First-principles data

L12 Fe3Ga (Pm-3m), -2.25% uniaxial strain along [111], other dimensions held by PBEsol => calculated electronic band gap 0.00 eV
hexagonal Zr2CoP2 (P63/mmc, #194) by r²SCAN => plasma energy ħω_p 2.48 eV, Fermi velocity v_F (rms) 3.99 ×10⁵ m/s, ρ_0 × λ 33.6 ×10⁻¹⁶ Ω m², min. plasma freq. 2.21 eV, maximum plasma frequency 2.96 eV, best-axis ρλ 22.3 ×10⁻¹⁶ Ω m²
SiSSe (P21/c), +1% uniaxial strain along [001] by rev-vdW-DF2 => electron band mass 0.77 m_e
cubic Ta6MnGa (Pm-3, #200) by r²SCAN (remark: metallic, and in good metals electrons carry most of the heat) => ratio of bulk modulus to shear modulus 1.75, compressional wave velocity 4.69 km s⁻¹, shear-wave speed c_s 2.67 km s⁻¹, average acoustic velocity 2.97 km s⁻¹, Debye characteristic temperature 344 K, lower limit of lattice thermal conductivity 0.84 W/(m K)
Cu8Se3O (F-43m) by PBEsol (remark: doubtful: the cell and its end members may not have kept one structure) => E_mix (ref. Cu2O and Cu2Se, both Pn-3m) 89.86 meV atom⁻¹
tetragonal LaOTeS2 (P4/nmm, #129) by r²SCAN => modulus of the oxygen nuclear quadrupole coupling e²Qq/h 0.604 MHz, highest nuclear quadrupole resonance frequency of oxygen 0.181 MHz, V_zz(Te) 21.3 ×10²¹ V/m², Te quadrupolar asymmetry parameter η_Q 0.00
rhombohedral V2MoSi5C8 (R3m, #160) by BEEF-vdW => DOS near E_F (about ±0.4 eV) 0.386 states/eV per atom
orthorhombic FeRhPtNi (Pmmm, #47) by r²SCAN => DOS near E_F (about ±0.2 eV) 0.490 states/eV per atom, average Fermi velocity 4.711 10⁵ m/s, spin polarisation of the electronic states near the Fermi level -22.80 %, largest local magnetic moment (spin contribution) 3.363 μ_B
Ga2AlAsTe3 (Cm) by HSE06+SOC => σ/τ (undoped, 600 K) 0.0040 ×10¹⁸ per Ω m s, σ/τ (undoped, 900 K) 0.093 ×10¹⁸ per Ω m s
V4ZnGaC2 (P-6m2) by r²SCAN => absorption cross section per unit volume of a small sphere in water from 400 to 700 nm 13 μm²/μm³, absorption cross section per unit volume of a small sphere in water from 700 to 1350 nm 5.1 μm²/μm³
monoclinic CaNiSn (P21/c, #14) by r²SCAN => average volume per atom 22.4 Å³/atom
tetragonal Ca2Cu4AlGe3 (P-4m2, #115), neutral missing Cu atom (site 3 of 3), 30 atoms per supercell by r²SCAN => mean outward displacement of first-shell atoms from the defect site -0.018 Å, maximum atomic displacement in the host lattice 0.197 Å
Cs2SnI4 (Cmce) by a fit to the RPA's screening (on r2SCAN's bands) => range-separation parameter 1.02 Å⁻¹
ceria (CeO2) (Fm-3m, #225), +2.4% strain applied along the [110] axis by r²SCAN => average volume per atom 13.5 Å³/atom; vs experiment: unstrained CeO2 (Fm-3m): volume = 13.18 Å³/atom (298 K, diffraction)
cubic Rb2NaCuCl6 (Fm-3m, #225) by r2SCAN+rVV10 => electron DOS mass m_de 1.5 m_e, electron effective density of states (Nc) at 300 K 4.4e+19 per cm³, E(next same-spin CB) − E(lowest CB) 0.26 eV, effective hole mass 2.1 m_e, m_h* (DOS) 3.9 m_e, N_v at 300 K 1.9e+20 per cm³
tetragonal Fe2Ni12AlGa (I4/mmm, #139) by LDA (remark: doubtful: it includes the strain energy of another functional's geometry) => E_mix (ref. FeNi6Ga and FeNi6Al, both P4/mmm) 0.950 meV atom⁻¹